Task: estimate the DFT-r2SCAN result for TiSb(PO4)3 (space group R3c, rhombohedral) (remark: has imaginary modes; without LO-TO splitting).
Answer: top optical phonon 1284 cm-1

Task: estimate the r2SCAN+U result for the barium manganese titanium oxide Ba3MnTi2O9 (space group P6_3mc, hexagonal) (remark: without LO-TO splitting).
Answer: top optical phonon 774 cm-1

Q: What does DFT-r2SCAN give for PbCdSSe (space group P3m1, trigonal) (remark: without LO-TO splitting)?
A: The top optical phonon is 290 cm-1.

Task: estimate the DFT-HSE06 result for γ′-TaCo3 (under biaxial strain of +2.4% in the (111) plane) (remark: without LO-TO splitting).
Answer: top optical phonon 302 cm-1

Q: What does rVV10 give for AlInSi2S6 (space group Cm, monoclinic) (+1.2% [100] uniaxial strain) (remark: without LO-TO splitting)?
A: The top optical phonon is 553 cm-1.

Task: estimate the PET-OMat-S (machine-learned potential) result for VMnAl2 intermetallic (space group F-43m, cubic) (remark: without LO-TO splitting).
Answer: top optical phonon 399 cm-1

Q: What does DFT-HSE06 give for V5Ge (space group Cmmm) (remark: without LO-TO splitting)?
A: The top optical phonon is 345 cm-1.

Task: estimate the r2SCAN+rVV10 result for CoNb2S6 (space group P-1) (remark: without LO-TO splitting).
Answer: top optical phonon 414 cm-1

Q: What does r2SCAN+U give for FeP2TeO8 (space group P-1, triclinic) (remark: without LO-TO splitting)?
A: The top optical phonon is 1231 cm-1.

Q: What does rVV10 give for In2SnCl2Br2 (space group C2/m, monoclinic) (remark: without LO-TO splitting)?
A: The top optical phonon is 199 cm-1.

Q: What does DFT-r2SCAN give for gamma′-Cu3Al (remark: without LO-TO splitting)?
A: The top optical phonon is 317 cm-1.

Task: estimate the DFT-PBEsol result for alpha-Ga2O3 (space group R-3c) (remark: without LO-TO splitting).
Answer: top optical phonon 669 cm-1
Experiment gives Ga2O3 (corundum, R-3c) a highest zone-centre phonon of 686.7 cm⁻¹ (film, Raman scattering).

Task: estimate the DFT-HSE06 result for Sc2HfAu intermetallic (space group P4/mmm, tetragonal) (lattice fixed to that of Sc2HfCu) (remark: without LO-TO splitting).
Answer: top optical phonon 233 cm-1

Task: estimate the revTPSS result for pyrochlore yttrium dititanate (space group Fd-3m, cubic) (remark: without LO-TO splitting).
Answer: top optical phonon 767 cm-1

Q: What does DFT-PBEsol give for SnGe3C8 (space group P3m1) (remark: without LO-TO splitting)?
A: The top optical phonon is 1170 cm-1.

Q: What does DFT-PBEsol give for Ag3Al5 intermetallic (space group Cm, monoclinic) (remark: without LO-TO splitting)?
A: The top optical phonon is 341 cm-1.

Task: estimate the BEEF-vdW result for PbCdSn2Se4 (space group P2/m) (+1.6% biaxial strain in the (001) plane) (remark: without LO-TO splitting).
Answer: top optical phonon 142 cm-1

Q: What does DFT-PBEsol give for AgAlS2 (space group P3m1) (-0.5% biaxial strain in the (10-10) plane) (remark: without LO-TO splitting)?
A: The top optical phonon is 447 cm-1.

Q: What does DFT-r2SCAN give for CaMgLuWO6 (space group Cm, monoclinic) (remark: without LO-TO splitting)?
A: The top optical phonon is 789 cm-1.

Q: What does DFT-HSE06 give for ordered WSi0.5Ge1.5 (space group Amm2, orthorhombic) (remark: without LO-TO splitting)?
A: The top optical phonon is 362 cm-1.

Task: estimate the DFT-r2SCAN result for Cd7S2Se3Te2 (space group R3m, rhombohedral) (remark: without LO-TO splitting).
Answer: top optical phonon 283 cm-1

Task: estimate the DFT-r2SCAN result for the sodium plutonium oxide Na5PuO6 (space group C2/m, monoclinic) (remark: without LO-TO splitting).
Answer: top optical phonon 663 cm-1

Task: estimate the EAM (force field) result for L10 AuCu (space group P4/mmm) (-2.4% uniaxial strain along [001]) (remark: without LO-TO splitting).
Answer: top optical phonon 199 cm-1

Q: What does DFT-PBEsol give for the barium strontium iron carbide BaSrFe2C6 (space group Fm-3m, cubic) (remark: without LO-TO splitting)?
A: The top optical phonon is 658 cm-1.